Simulation summary

crystal; space group; case; method; V/N [Å3/atom]; observed
V3Ni2; No. 139; -1% uniaxial strain along [001]; DFT-PBEsol; 11.7; -
half-Heusler MgPtSb; -; -; HSE12s; 20.5; -
La4NiSb5; No. 25; -; r2SCAN+rVV10; 30.7; -
Ta3Fe2Au; No. 123; -; DFT-PBEsol; 14.9; -
mercurous molybdate; No. 13; -; r2SCAN+rVV10; 16.2; -
C6H3F3; No. 15; at 2 GPa; rVV10; 9.5; C6H3F3 (C2/c) at ambient pressure: volume = 11.65 Å³/atom (233 K, diffraction)
WC-type HfS; P-6m2; -; DFT-PBEsol; 16.6; -
Cu3AsTe4; No. 215; at 0.5 GPa; DFT (LDA); 25.8; -
Ca2SOCl2; No. 5; -; r2SCAN+D3(BJ); 22.3; -
body-centered cubic rubidium; -; -; BLYP; 95.0; volume = 87.10 Å³/atom (5 K, diffraction)
titanium; No. 223; -; DFT-PBEsol; 16.7; Ti (P63/mmc): volume = 17.66 Å³/atom (diffraction)
Y3SiTe2; No. 15; -; r2SCAN+rVV10; 27.7; -
KNaLiP; No. 160; -; DFT-r2SCAN; 26.3; -
TiW3; Immm; -; DFT-r2SCAN; 15.8; -
CsSmSe4; No. 125; -; r2SCAN+rVV10; 29.9; -
Rb3B6O10Cl; No. 160; -; DFT-r2SCAN; 13.8; -
AgHg2GaS4; I-4; -; DFT-r2SCAN; 23.7; -
Y3HfN4; No. 65; -; DFT-r2SCAN; 13.7; -
IrAl; No. 198; -; DFT-r2SCAN; 14.0; -
Ti2HgI2Br2; No. 12; -; HISS; 32.2; -
NiAs-type magnesium selenide; No. 194; -; r2SCAN+rVV10; 20.3; -
FeCuAs2O6; R3; -; PET-OMat-S (machine-learned potential); 13.1; -
TeAs2; P-3m1; -; rev-vdW-DF2; 25.0; -
Zn6PbS6Se; No. 160; -; DFT-HSE06; 22.1; -